{"formula": "monoclinic MgMn2WO6", "sg": "P21/c", "xc": "r2SCAN+U", "modulus of rigidity (G) [GPa]": 79.9, "Young's modulus E [GPa]": 206, "negative ratio of transverse to axial strain": 0.29, "crystal density [g/cm^3]": 6.41, "bulk modulus [GPa]": 159, "universal elastic anisotropy index": 0.06}
{"formula": "Ba2PbF8", "sg": "Cm", "xc": "r²SCAN", "electron effective mass [m_0]": 1.20}
{"formula": "tetragonal Ta2Ni9Ge", "sg": "P4/mmm", "xc": "r²SCAN", "position of the reflectivity dip [nm]": 630, "reflectivity at the dip [%]": 57}
{"formula": "monoclinic V2RuPt2", "sg": "C2/m", "xc": "r²SCAN", "vanadium 3d occupation number per atom": 3.8, "band center ε_3d − E_F of occupied V states [eV]": -2.10, "ruthenium 4d occupation number per atom": 7.3, "band center ε_4d − E_F of occupied Ru states [eV]": -2.80, "platinum 5d occupation number per atom": 8.8, "band center ε_5d − E_F of occupied Pt states [eV]": -4.24}
{"formula": "hexagonal cesium cobalt trichloride (CsCoCl3)", "sg": "P63/mmc", "xc": "r2SCAN+U+rVV10", "root-mean-square displacement of cesium along the c axis at 298 K [Å]": 0.170, "√⟨u_⊥c²⟩ of Cs at 298 K [Å]": 0.143, "root-mean-square displacement of cobalt along the c axis at 298 K [Å]": 0.111, "√⟨u_⊥c²⟩ of Co at 298 K [Å]": 0.127, "root-mean-square displacement of chlorine along the c axis at 298 K [Å]": 0.130, "√⟨u_⊥c²⟩ of Cl at 298 K [Å]": 0.133}
{"formula": "monoclinic C4H10CdN6OS2", "sg": "P2/c", "experiment": "volume 11.93 Å³/atom (294 K, diffraction)", "xc": "r2SCAN+rVV10", "volume [A^3/atom]": 11.2}
{"formula": "SrCaCd2P3", "sg": "Cm", "xc": "HSE06", "calculated band gap E_g [eV]": 1.18}
{"formula": "Im-3m Na(110) on F-43m CdSe(110)", "xc": "r2SCAN+rVV10", "shortest interfacial contact distance [Å]": 2.83, "interface dipole Δ [eV]": -1.97}
{"formula": "trigonal In3C", "sg": "P-3", "xc": "r²SCAN", "crystal density [g/cm^3]": 6.20, "energy of cohesion [eV atom⁻¹]": 3.65, "density of states at the Fermi level [per eV per atom]": 0.40}
{"formula": "BaMnP2O7", "sg": "P-1", "xc": "r2SCAN+U", "energy above the convex hull [meV/atom]": 0.0, "crystal density [g/cm^3]": 4.16}
{"formula": "Ba3Sr2Sb3", "sg": "P63/mcm", "xc": "r2SCAN+rVV10", "calculated derivative of the smallest direct gap with respect to ln V [eV]": 0.96, "fractional change in magnetic moment per fractional change in volume": 0.02, "bulk modulus [GPa]": 29.4}
{"formula": "tetragonal RbLi2CrO4", "sg": "I-42m", "case": "ferromagnetic order", "xc": "vdW-DF-cx", "net spin moment [Bohr magnetons per atom]": 0.12}
{"formula": "orthorhombic Sn2OBrF", "sg": "Cmme", "xc": "r²SCAN", "energy above the convex hull [meV/atom]": 34, "energy of cohesion [eV atom⁻¹]": 3.82, "crystal density [g/cm^3]": 5.71, "formation enthalpy with spin-orbit coupling [eV atom⁻¹]": -1.495}
{"formula": "monoclinic Cs3VO3Se", "sg": "P21/m", "xc": "r2SCAN+rVV10", "electron effective mass [m_0]": 3.90}
{"formula": "orthorhombic La2PtCuGe4", "sg": "Amm2", "xc": "r²SCAN", "absorption cross section per unit volume of a small sphere in water from 400 to 700 nm [μm²/μm³]": 16, "absorption cross section per unit volume of a small sphere in water from 700 to 1350 nm [μm²/μm³]": 5.2}
{"formula": "tetragonal CaCuSF", "sg": "P4/nmm", "case": "F on the S site (FS)", "xc": "r2SCAN with HSE06 band edges", "remark": "further charges may be stable", "(+1/-1) transition level above the valence band [eV]": 1.35, "(+1/-1) transition level below the conduction band [eV]": 1.55}